skutterudite EuOs4Sb12: theory against experiment

Net moment: calculated: LDA 0.366 μB/atom; BLYP 0.365 μB/atom; PBE 0.359 μB/atom; r2SCAN+D4 0.338 μB/atom; PBE+U 0.392 μB/atom; PBEsol 0.364 μB/atom; r2SCAN+D3 0.339 μB/atom; revPBE+D3 0.365 μB/atom; PBE+D3 0.364 μB/atom; r2SCAN+rVV10 0.338 μB/atom; r2SCAN 0.336 μB/atom; revPBE 0.361 μB/atom; PBEsol+U 0.396 μB/atom; RPBE 0.36 μB/atom | experiment: 0.3529 μB (saturation moment per atom, 1.8 K, magnetisation); 0.353 μB (saturation moment per atom, filled skutterudite, single crystal, printed per Eu)
Lattice constant a: calculated: LAK 9.525 Å; RPBE 9.493 Å; r2SCAN0 9.286 Å; PBE0 9.31 Å; HSE06+D3 9.185 Å; LDA 9.251 Å; HSEsol 9.247 Å; r2SCAN+D3 9.324 Å; PBEsol 9.311 Å; r2SCAN+rVV10 9.336 Å; r2SCAN 9.372 Å; revPBE 9.476 Å; PBE 9.433 Å; HSE06 9.315 Å | experiment: 9.325 Å (single crystal, 296 K, single-crystal X-ray diffraction); 9.319 Å (X-ray diffraction)
Debye temperature: calculated: PBE+D3 258 K; HSE06 298 K; revPBE+D3 261 K; BLYP 238 K; r2SCANh 297 K; LDA 263 K; HSEsol 302 K; r2SCAN 275 K; PBEsol 259 K; PBE0 300 K; r2SCAN+rVV10 276 K; RPBE 249 K; B3LYP 282 K; PBE 252 K | experiment: 304 K (filled skutterudite, single crystal, calorimetric, fitted together with an Einstein mode)